{"formula": "LiGaSi (F-43m, 12 atoms per cell, diffraction)", "source": "experimental", "unit cell volume": "226 Å³, or 18.83 Å³ per atom"}
{"formula": "Cs2KMoF6 (elpasolite, Fm-3m, Z = 4, powder diffraction)", "source": "experimental", "unit cell volume": "781.2 Å³, or 19.53 Å³ per atom"}